When a (001) slab of intermetallic TiCoAl [Cmcm, #63] (6.0 Å film) is calculated with HSE06 hybrid DFT, the density of electronic states g(E) within roughly 0.2 eV on either side of the Fermi level is 0.375 states/eV per atom.
We ran HSE06 hybrid DFT on the cadmium tin telluride Cd4SnTe5 [I4/mmm, #139] and found that its density of electronic states g(E) within roughly 0.2 eV on either side of the Fermi level is 0.172 states/eV per atom.
We ran MS-B86bl on the molybdenum antimonide Mo3Sb [Pm-3n, #223] (+3% biaxial strain in the (001) plane) and found that its density of electronic states g(E) within roughly 0.2 eV on either side of the Fermi level is 0.723 states/eV per atom.
We ran AM05 on a (001)-oriented film of intermetallic Ag8Cu (about 11 Å thick ({311} on the underlying cubic axes)) and found that its density of electronic states g(E) within roughly 0.2 eV on either side of the Fermi level is 0.282 states/eV per atom.
We ran r2SCAN+rVV10 on ScMn2Ge4 [I4/mmm] and found that its density of electronic states g(E) within roughly 0.2 eV on either side of the Fermi level is 0.459 states/eV per atom, its spin polarization near EF is -19.34 % and its largest atomic spin magnetic moment is 3.549 μ_B.
When intermetallic RuIrAg3Al5 [Cm, #8] (on the lattice of RuIrCu3Al5) is calculated with vdW-DF-C09, the density of electronic states g(E) within roughly 0.2 eV on either side of the Fermi level is 0.290 states/eV per atom.
When Ag4CaP2 [R-3m] is calculated with DFT (PBEsol), the density of electronic states g(E) within roughly 0.2 eV on either side of the Fermi level is 0.111 states/eV per atom, the GH is 24.94 GPa, the Young's modulus (Voigt–Reuss–Hill average) is 67.93 GPa, the elastic stiffness c11 is 147.3 GPa, the elastic stiffness c12 is 88.06 GPa and the elastic stiffness c13 is 49.13 GPa.
When ThCr2Si2-type SrCo2Si2 (+0.5% biaxial strain in the (001) plane) is calculated with DFT (PBEsol), the density of electronic states g(E) within roughly 0.2 eV on either side of the Fermi level is 0.483 states/eV per atom, the energy difference ΔE with respect to the unstrained lattice is 0.596 meV atom⁻¹ and the average in-plane stress (σxx + σyy)/2 (tensile > 0) is 1.025 GPa.
We ran MS2 on intermetallic Y3In [P4/mmm, #123] and found that its density of electronic states g(E) within roughly 0.2 eV on either side of the Fermi level is 1.115 states/eV per atom and its average Fermi velocity is 2.300 10⁵ m/s.
We ran HSE06 hybrid DFT on the lanthanum iron germanide LaFeGe3 [I4mm, #107] and found that its density of electronic states g(E) within roughly 0.2 eV on either side of the Fermi level is 0.330 states/eV per atom.
When cubic perovskite BaNbO3 [Pm-3m] (at 15 GPa) is calculated with DFT-LDA, the density of electronic states g(E) within roughly 0.2 eV on either side of the Fermi level is 0.217 states/eV per atom, the GH is 114.8 GPa, the Young's modulus (Voigt–Reuss–Hill average) is 300.9 GPa, the elastic stiffness c11 is 507.5 GPa, the elastic stiffness c12 is 143.9 GPa and the elastic stiffness c44 is 83.61 GPa.
When intermetallic MoCo [P4/mmm, #123] (+2% biaxial strain in the (001) plane) is calculated with BEEF-vdW, the density of electronic states g(E) within roughly 0.2 eV on either side of the Fermi level is 0.831 states/eV per atom, the average Fermi velocity is 4.229 10⁵ m/s, the energy difference ΔE with respect to the unstrained lattice is 13.11 meV atom⁻¹ and the average in-plane stress (σxx + σyy)/2 (tensile > 0) is 7.932 GPa.
When the scandium tin selenide Sc4SnSe3 [Cmmm, #65] is calculated with WC, the density of electronic states g(E) within roughly 0.2 eV on either side of the Fermi level is 0.478 states/eV per atom.
We ran HSE06 hybrid DFT on InAl3N2Sb2 [Cmm2] and found that its density of electronic states g(E) within roughly 0.2 eV on either side of the Fermi level is 0.180 states/eV per atom.
We ran DFT-LDA on Ta2Al3In [Fmmm] and found that its density of electronic states g(E) within roughly 0.2 eV on either side of the Fermi level is 0.642 states/eV per atom.
We ran HSE06 hybrid DFT on intermetallic Ni3ZnAl2 [P4/mmm, #123] and found that its density of electronic states g(E) within roughly 0.2 eV on either side of the Fermi level is 0.289 states/eV per atom.
When TaRu [P4/mmm] (+1.5% uniaxial strain along [001], other dimensions held) is calculated with DFT (PBEsol), the density of electronic states g(E) within roughly 0.2 eV on either side of the Fermi level is 1.007 states/eV per atom, the average Fermi velocity is 4.948 10⁵ m/s, the energy difference ΔE with respect to the unstrained lattice is 3.668 meV atom⁻¹ and the σ_uniaxial (tensile > 0) is 5.541 GPa.
As measured, unstrained MnNi3 (Pm-3m) has an ordered moment of 3.2 μB (for Mn, ordered alloy). We ran DFT (PBEsol) on L12 MnNi3 (-2% uniaxial strain along [110]) and found that its density of electronic states g(E) within roughly 0.2 eV on either side of the Fermi level is 1.150 states/eV per atom, its average Fermi velocity is 2.351 10⁵ m/s, its spin polarization near EF is 15.12 %, its largest atomic spin magnetic moment is 3.009 μ_B, its energy difference ΔE with respect to the unstrained lattice is 4.274 meV atom⁻¹ and its σ_uniaxial (tensile > 0) is -6.510 GPa.
We ran WC on a (010) slab of intermetallic TiMo3 [Cmmm, #65] (11.2 Å film) and found that its density of electronic states g(E) within roughly 0.2 eV on either side of the Fermi level is 1.072 states/eV per atom.
As measured, unstrained CrPt3 (Pm-3m) has an ordered moment of 2.88 μB (for Cr, polarized neutron diffraction). We ran WC on L12 CrPt3 [Pm-3m, #221] (-1.5% biaxial strain in the (110) plane) and found that its density of electronic states g(E) within roughly 0.2 eV on either side of the Fermi level is 1.137 states/eV per atom, its average Fermi velocity is 3.305 10⁵ m/s, its spin polarization near EF is 56.97 % and its largest atomic spin magnetic moment is 2.617 μ_B.
When CaHfSb2 [R3m] (on the lattice of CaTiSb2) is calculated with LAK, the density of electronic states g(E) within roughly 0.2 eV on either side of the Fermi level is 0.229 states/eV per atom and the average Fermi velocity is 6.332 10⁵ m/s.
We ran TPSS on B2 iron monosilicide (remark: doubtful: the average over energy may be far from the value at the Fermi level itself, and can even change the other way) and found that its density of electronic states g(E) within roughly 0.2 eV on either side of the Fermi level is 0.305 states/eV per atom.
We ran OFR2 on VSnS2Se2 [P-3m1, #164] (+1% biaxial strain in the (0001) plane) and found that its density of electronic states g(E) within roughly 0.2 eV on either side of the Fermi level is 0.375 states/eV per atom, its spin polarization near EF is 79.72 % and its largest atomic spin magnetic moment is 1.337 μ_B.
When unstrained MnAlGe (P4/nmm) is measured, the ordered moment is 1.4 μB (powder, for Mn, neutron diffraction). When Cu2Sb-type manganese aluminum germanide [P4/nmm, #129] (+2% biaxial strain in the (110) plane, other dimensions held) is calculated with r2SCAN+rVV10, the density of electronic states g(E) within roughly 0.2 eV on either side of the Fermi level is 0.363 states/eV per atom, the spin polarization near EF is 42.59 %, the largest atomic spin magnetic moment is 2.741 μ_B, the energy difference ΔE with respect to the unstrained lattice is 10.91 meV atom⁻¹ and the average in-plane stress (σxx + σyy)/2 (tensile > 0) is 5.328 GPa.